First-principles data

LaO (Fddd) by r2SCAN+rVV10 => mean Bader atomic volume of lanthanum 34.1 Å3, mean Bader atomic volume of oxygen 16.0 Å3
AlZr3S (Cmcm) by r2SCAN => elastic constant C44 59.0 GPa, elastic constant C55 73.6 GPa, elastic constant C66 110 GPa
C6H6N2O8U (Pc) by r2SCAN+rVV10 => vibrational contribution to the free energy at 50 K 167 meV/atom, vibrational contribution to the free energy at 100 K 165 meV/atom, vibrational contribution to the free energy at 200 K 158 meV/atom, vibrational contribution to the free energy at 298 K 147 meV/atom, vibrational contribution to the free energy at 600 K 88 meV/atom, vibrational contribution to the free energy at 1000 K -33 meV/atom
Cd2AsI (Pna21) by r2SCAN+rVV10 => modulus of rigidity 9 GPa, E 25 GPa
MnPd2Au (P4/mmm) by r2SCAN => formation energy from the elements -0.41 eV per atom
Na3Sb3O14As2 (P21/c) by r2SCAN shifted to the HSE06 gap => n_a(589 nm) 1.78, refractive index for 589 nm light polarised parallel to the b-axis 1.80, n(589 nm, E ⊥ ab) 1.81
dicalcium cuprate (Immm), (100) plane strained biaxially by +2%, remaining dimensions unchanged by r2SCAN => lowest zone-center optical phonon frequency (negative if imaginary) 157.4 1/cm
Bi5InLa8 (I-4) by r2SCAN+rVV10 => K 50.2 GPa
Y8Sb4AsSe3 (R-3m) by r2SCAN+rVV10 (remark: metallic, and in good metals electrons carry most of the heat) => K/G 1.58, speed of sound (longitudinal) 4.82 km/s, shear sound velocity 2.83 km/s, average sound velocity 3.13 km/s, Debye temperature θ_D 312 K, minimum lattice thermal conductivity 0.65 W/(m·K)
Ga2Pt3Pd3 (Pmmm) by r2SCAN (remark: metallic, and in good metals electrons carry most of the heat) => K/G 3.57, speed of sound (longitudinal) 4.40 km/s, shear sound velocity 1.99 km/s, average sound velocity 2.24 km/s, Debye temperature θ_D 272 K, minimum lattice thermal conductivity 0.77 W/(m·K)
Zr3Ba4O10 (I4/mmm) by PBEsol => average electron effective mass 0.51 m0
Im-3m Ta(111) on R-3m BaNiF6(11-20) by r2SCAN+rVV10 with HSE06 band edges (remark: this method failed a lab check: a barrier's change between two metals on one substrate) => Schottky barrier to the conduction band 0.49 eV, Schottky barrier to the valence band 3.49 eV
Ga3Rh4Ti (P4/mmm) by r2SCAN => electric field gradient (EFG) V_zz at titanium nuclei 0.07 ×10²¹ V/m², electric field gradient asymmetry η at the titanium nucleus 0.00, absolute value of eQV_zz/h at the titanium nucleus 0.414 MHz, highest ν_NQR(Ti) 0.089 MHz, electric field gradient (EFG) V_zz at rhodium nuclei -2.38 ×10²¹ V/m², electric field gradient asymmetry η at the rhodium nucleus 0.51
TaLaSr2O6 (P21/c), Sc replacing La, 1 out of 4 by r2SCAN => calculated widest band gap in the vicinity of the Fermi level 4.018 eV, calculated energy gap between occupied and unoccupied states 4.018 eV
Ni4Y3Gd (Pm) by r2SCAN => electric field gradient (EFG) V_zz at gadolinium nuclei -9.30 ×10²¹ V/m², electric field gradient asymmetry η at the gadolinium nucleus 0.54, absolute value of eQV_zz/h at the gadolinium nucleus 286 MHz, highest ν_NQR(Gd) 150 MHz
Pd12AuB4 (Im-3) by r2SCAN => electric field gradient (EFG) V_zz at palladium nuclei 4.10 ×10²¹ V/m², electric field gradient asymmetry η at the palladium nucleus 0.90, absolute value of eQV_zz/h at the palladium nucleus 65.4 MHz, highest ν_NQR(Pd) 17.6 MHz, electric field gradient (EFG) V_zz at gold nuclei 0.00 ×10²¹ V/m², electric field gradient (EFG) V_zz at boron nuclei 0.20 ×10²¹ V/m²
Y2S3 (R-3c) by r2SCAN => volume 25.4 Å³ per atom [expt.: Y2S3 (P21/m): volume 23.57 Å³/atom (293 K, diffraction)]
AlGaCu2S4 (I-4) by r2SCAN => m_n* parallel to the (001) plane 0.24 m0, electron effective mass along the c axis 0.24 m0
Ca2Ti3O8 (C2/m), N on O's site, site 4i at 0.1 0 0.41, in the growth that favours it most by r2SCAN with HSE06 band edges (remark: further charges may be stable) => formation energy ΔE_f with the Fermi level at the center of the bandgap 2.06 eV
MgMn3Pd12 (P4/mmm) by r2SCAN => electric field gradient (EFG) V_zz at magnesium nuclei 0.03 ×10²¹ V/m²
TcRbF8 (P4/nmm) by r2SCAN => splitting of the top two valence bands 0.00 eV
ZnMgTe2 (Pmn21) by r2SCAN and r2SCAN+rVV10 => clamped-ion dielectric permittivity ε(∞) 6.23, vibrational part of the static dielectric constant 2.47, refractive index (RI) 2.50, linear birefringence 0.034, below-gap reflectance 0.183, electronic polarisability 18.6 Å³ per formula unit
interface between PdSi and Ga2AsSb(001) by r2SCAN with HSE06 band edges (remark: this method failed a lab check: a barrier's change between two contacts on one III–V crystal; this method failed a lab check: a barrier's change between two nitrides or other such compounds on Si or Ge) => Schottky barrier to the conduction band 0.164 eV, Schottky barrier to the valence band 0.247 eV
MnCo5 (P4/mmm) by r2SCAN => magnetization M 2.15 Bohr magnetons per atom
okayamalite (Ca2SiB2O7), Be replacing B, at the chemical potential limit most favorable to the defect by r2SCAN with HSE06 band edges (remark: further charges may be stable) => formation energy at the VBM for charge state 0 1.75 eV, formation energy at the VBM for charge state -1 3.27 eV
HgGeTe2 (R-3m) by r2SCAN+rVV10 => modulus of rigidity 18 GPa, E 49 GPa
CuAu(101)/N-terminated δ-MoN-structured MoN(11−20) interface by r2SCAN+rVV10 => work of interfacial separation per unit area 1.54 J/m², work of adhesion (capped at twice the metal surface energy) 1.54 J/m², angle of contact 84 °, interfacial distance 1.33 Å
BaAgZnBi2 (I-4m2) by r2SCAN+rVV10 => unscreened Drude ħω_p 3.72 eV, smallest eigenvalue of the unscreened plasma frequency tensor 3.14 eV, first (lowest) plasmon energy 10.32 eV, solar absorptance of an opaque sample 52 %, daylight transmittance of a 10 nm film 31 %, energy width ΔE of the hyperbolic window 0.00 eV
SnYF7 (P21) by r2SCAN => largest longitudinal component of the piezoelectric stress tensor in any direction 0.35 C/m²
NaSrRu2O8 (I-4) by r2SCAN => calculated energy band gap 0.00 eV
GaN0.067Sb0.933 (F-43m), disordered solid solution by r2SCAN+rVV10 => mean nearest-neighbour Ga–Sb distance 2.64 Å, mean nearest-neighbour Ga–N distance 2.07 Å
P63/mmc La(0001) on Cmcm CaSO4(001) by r2SCAN+rVV10 => shortest interfacial contact distance 2.70 Å, interfacial dipole energy 1.01 eV